- rock-salt zinc sulphide, biaxial ε$_{∥}$ = -1.6%, (001) plane: r2SCAN meta-GGA cell volume per atom 16.0 Å³/atom; vs measured: unstrained ZnS (P63mc): volume 19.81 Å³/atom (diffraction)
- orthorhombic CsLa$_{2}$AgSe$_{4}$ (Cmcm, No. 63): r²SCAN+rVV10 cell volume per atom 31.1 Å³/atom
- Rb2Sr3I8 (R-3m): r2SCAN meta-GGA cell volume per atom 52.9 Å³/atom
- rhombohedral ordered Sn$_{0.25}$Ge$_{0.75}$ (R3m, No. 160): SevenNet-l3i5 (machine-learned potential) cell volume per atom 26.3 Å³/atom
- poitevinite (CuSO$_{4}$·H$_{2}$O): r2SCAN meta-GGA cell volume per atom 9.8 Å³/atom; vs measured: volume 9.69 Å³/atom (100 K, diffraction)
- cubic Mn$_{2}$RhSi (F$\bar{4}$3m, No. 216): r2SCAN meta-GGA cell volume per atom 13.2 Å³/atom
- hexagonal Sc$_{2}$TaB$_{6}$ (P6/mmm, No. 191): r2SCAN meta-GGA cell volume per atom 9.6 Å³/atom
- tetragonal MnCoIn (I4mm, No. 107): DFT (PBEsol) cell volume per atom 14.5 Å³/atom